{"compound": "CsGeSi4B", "space_group": "Ama2, No. 40", "method": "HSE06", "calculated bandgap energy [eV]": 0.0}
{"compound": "KCO2F", "space_group": "Pna21, No. 33", "method": "PBE0", "calculated bandgap energy [eV]": 7.9}
{"compound": "ScRu3C", "space_group": "Pm-3m, No. 221", "method": "r2SCAN", "calculated bandgap energy [eV]": 0.0}
{"compound": "Ca3CdO4", "space_group": "P4/mmm", "method": "HSE06@PBE", "calculated bandgap energy [eV]": 3.2}
{"compound": "scheelite-type LuVO4", "space_group": "I41/a, No. 88", "experiment": "LuVO4 (I41/amd): band gap = 3.87 eV (luminescence excitation spectra)", "method": "HSE06", "calculated bandgap energy [eV]": 4.2}
{"compound": "rock-salt CaO", "space_group": "Fm-3m, No. 225", "experiment": "band gap = 6.9 eV (direct, from optical data)", "method": "DD-r2SCANH", "calculated bandgap energy [eV]": 6.7}
{"compound": "CdTa2O6", "space_group": "P-31m, No. 162", "method": "an optimally tuned hybrid with spin-orbit coupling", "calculated bandgap energy [eV]": 5.6}
{"compound": "SmSCl", "space_group": "Pmmn, No. 59", "method": "HSE06", "remark": "4f levels left out", "calculated bandgap energy [eV]": 3.7}
{"compound": "Tc5Si3", "space_group": "Pbam, No. 55", "method": "r2SCAN", "calculated bandgap energy [eV]": 0.0}
{"compound": "MgSnN2", "space_group": "P3m1, No. 156", "system": "at 10 GPa", "experiment": "MgSnN2 (alloy, Fm-3m) at ambient pressure: band gap = 2.3 eV", "method": "LDA", "remark": "doubtful: the gap is so narrow that the bands may be crossed or inverted", "calculated bandgap energy [eV]": 0.1}
{"compound": "Mo2Se3S", "space_group": "P3m1", "method": "HSE06", "calculated bandgap energy [eV]": 1.2}
{"compound": "RbSb", "space_group": "P212121, No. 19", "experiment": "band gap = 0.88 eV", "method": "HSEsol", "calculated bandgap energy [eV]": 1.1}